Computed values

R-3m RbPrSe2(10-14) on Pnnm OsSb2(110)
functional: r²SCAN+rVV10
work of separation: 0.52 J/m²
shortest distance across: 2.74 Å
interface dipole: -0.96 eV

Hf2ZnGe4 [Cmcm]
functional: r2SCAN
interband ε2 (3 eV): 21
interband ε2 (5 eV): 14

monoclinic Ir1 Li1 O6 Pm2 [P2_1/c, #14]
functional: r2SCAN
distance to the next valence band of its spin: 0.00 eV

orthorhombic Ge1 Pd2 Y1 [Pnma, #62]
functional: r2SCAN
remark: metallic, and in good metals electrons carry most of the heat
bulk over shear modulus: 2.78
longitudinal sound speed: 4.70 km/s
transverse sound speed: 2.31 km/s
mean sound speed: 2.60 km/s
Debye temperature: 294 K
minimum lattice thermal conductivity: 0.75 W/(m K)

tetragonal Cd1 Ge1 Na2 Se4 [I-42m, #121]
functional: PBEsol
remark: without LO-TO splitting
highest zone-center phonon frequency: 272 cm-1

tetragonal ordered CdSe0.5Te0.5 [P-4m2, #115]
functional: LDA
volume: 29.7 Å³/atom

orthorhombic B4 Ti3 [Immm, #71]
functional: r2SCAN
zero point swelling: 0.83 % of volume
volume at 300 K: 9.78 Å³/atom
density at 300 K: 4.53 g/cm³
static bulk modulus: 231 GPa
bulk modulus at 0 K: 225 GPa
bulk modulus at 300 K: 223 GPa
experimental value: density = 4.56 g/cm³ (orthorhombic, theoretical (X-ray) density)

tetragonal Ir5 P2 Y2 [P4/mmm, #123]
functional: r2SCAN
plasma frequency: 3.20 eV
rms Fermi velocity: 4.65 ×10⁵ m/s
resistivity times mean free path: 24.0 ×10⁻¹⁶ Ω m²
lowest plasma frequency: 2.78 eV
highest plasma frequency: 3.39 eV
resistivity times mean free path along best axis: 20.7 ×10⁻¹⁶ Ω m²

C4H6CaN6O8P2 [P21/c]
functional: r²SCAN+rVV10
electron mass within layers: 9.4 m_e
electron density of states mass: 9.3 m_e
effective density of conduction states at 300 K: 7.2e+20 per cm³
distance to the next conduction band: 0.00 eV
hole mass: 24 m_e
hole mass within layers: 22 m_e

pyrite-type GeN2 [Pa-3]
functional: r2SCAN
bulk modulus: 274 GPa
experimental value: bulk modulus = 284 GPa

rhombohedral Ca3 Mg1 S8 Y3 [R-3m, #166]
functional: r2SCAN
states at the Fermi level per eV per atom of its element (Ca 3d): 0.26
states at the Fermi level per eV per atom of its element (Y 4d): 0.60
states at the Fermi level per eV per atom of its element (S 3p): 0.023

cubic Al1 Co1 Mn1 Ta1 [F-43m, #216]
functional: PBEsol+DMFT
largest lasting moment of a d shell in the paramagnet: 0.109 μB
largest instantaneous moment of a d shell: 1.720 μB

trigonal Al2 O9 Sr3 Ti1 [P-3m1, #164]
functional: r2SCAN
mean field temperature: 314 K
Curie Weiss temperature: 294 K
magnon bandwidth: 1090 meV

rhombohedral Mo2 Ta1 Ti2 [R-3m, #166]
functional: r2SCAN
plasma frequency: 3.96 eV
rms Fermi velocity: 3.04 ×10⁵ m/s
resistivity times mean free path: 10.4 ×10⁻¹⁶ Ω m²
lowest plasma frequency: 3.88 eV
highest plasma frequency: 4.12 eV
resistivity times mean free path along best axis: 10.0 ×10⁻¹⁶ Ω m²

LaAgAu [Pmma]
functional: r2SCAN
colour CIELAB (L*): 79
colour CIELAB (a*): 2
colour CIELAB (b*): 7
colour CIELAB (C*): 7

CaCo3Rh3As4 [P-6m2]
functional: r2SCAN
states at the Fermi level: 0.41 per eV per atom